Calculated properties

HSEsol run on Tl24Mg3BeCl32 (No. 221) finished: magnetic moment = 0.00 μB per atom
PBEsol+SOC run on Gd3InO (No. 221) finished: magnetic moment = 4.23 μB per atom
MS-B86bl run on inverse Heusler Fe2CoGe, (110)-plane biaxial strain: +1% finished: magnetic moment = 1.26 μB per atom; vs lab value: unstrained Fe2CoGe (F-43m): saturation moment per atom 1.35 μB (polycrystal, 5 K, SQUID magnetometry at 5 T)
DFT-r2SCAN run on Sc3Cu (No. 62) finished: magnetic moment = 0.00 μB per atom